compound & symmetry & system & functional & remark & volume per atom [Å^3/atom] & experiment \\
\hline
Hg$_2$MgN$_4$W & I$\bar{4}$2m & - & DFT (PBEsol) & - & 15 & - \\
Cs$_2$PbS$_4$Th & P2/m & - & r2SCAN+rVV10 & - & 32 & - \\
Ir$_2$ScZr & Cmmm & - & DFT (PBEsol) & - & 17 & - \\
AgBr$_6$Cd$_2$K & C2/c & - & r2SCAN+rVV10 & - & 33 & - \\
Cu$_4$Mo$_3$O$_{14}$W & P1 & - & PET-MAD-S 1.6 (machine-learned potential) & - & 12 & - \\
In$_3$Lu$_6$N$_2$P & C2/m & - & r2SCAN+SOC & - & 21 & - \\
Li2NiP2 & P4/mbm & - & r2SCAN meta-GGA & - & 13 & - \\
CdPbSe$_2$ & P4/nmm & - & GAM & - & 30 & - \\
CaCl$_6$MgTl$_2$ & R$\bar{3}$ & - & DFT-LDA & - & 25 & - \\
Cd$_6$S$_5$Se & Pmm2 & - & Stillinger-Weber (force field) & - & 25 & - \\
Au$_2$Pd$_6$V & P$\bar{6}$2m & - & r2SCAN meta-GGA & - & 15 & - \\
CsP7 & Pbcm & - & r2SCAN+rVV10 & - & 26 & - \\
Ag$_4$SrZn & P$\bar{6}$m2 & - & DFT (PBEsol) & - & 20 & - \\
B$_4$Hg$_2$Ti$_3$ & P$\bar{3}$m1 & - & r2SCAN meta-GGA & - & 12 & - \\
PbGaAlO4 & P4/nbm & - & MACE-MPA-0 (machine-learned potential) & - & 15 & - \\
GeSi$_5$ & P2/c & +1% biaxial strain in the (001) plane & DFT (PBEsol) & - & 21 & - \\
NaScIn$_{2}$Cl$_{6}$ & R3, No. 146 & - & rev-vdW-DF2 & doubtful & 27 & - \\
Cl$_5$MgNaRb$_2$ & Cmc2$_1$ & - & r2SCAN+rVV10 & - & 27 & - \\
Al$_3$NbTi$_2$ & P$\bar{3}$m1 & - & SevenNet-l3i5 (machine-learned potential) & - & 16 & - \\
Ag$_2$MgSr & P6$_3$/mmc & - & r2SCAN meta-GGA & - & 26 & - \\
La$_2$N & P6$_3$mc & - & DFT (PBEsol) & - & 25 & - \\
HfRhSc$_2$ & Cmcm & - & r2SCAN meta-GGA & - & 21 & - \\
C16H13N3O6S & P-1 & - & r2SCAN+rVV10 & - & 10 & - \\
PdSO$_3$ (palladium sulfite) & P2$_1$/m & - & r2SCAN+rVV10 & - & 14 & - \\
CuSr & R$\bar{3}$m & - & DFT (PBEsol) & - & 30 & - \\
MgCd3SeTe3 & R3m & - & HSE06 hybrid DFT & - & 33 & - \\
ZrSiO$_4$ (zirconium orthosilicate) & I4$_1$/amd & - & rVV10 & - & 11 & volume 10.86 Å³/atom (diffraction) \\
In2GaAlP4 & Cm & - & PET-OMat-S (machine-learned potential) & - & 24 & - \\
cubic magnesium stannide & - & - & optB86b-vdW & - & 26 & volume 25.73 Å³/atom (diffraction) \\
Ba$_2$CaSr & P4mm & - & r2SCAN meta-GGA & - & 57 & - \\
AcNaSe$_4$Si & P2$_1$/m & - & r2SCAN+rVV10 & - & 28 & - \\
GeRb$_2$Se$_3$ & C2/m & - & r2SCAN+rVV10 & - & 34 & volume 33.99 Å³/atom (diffraction) \\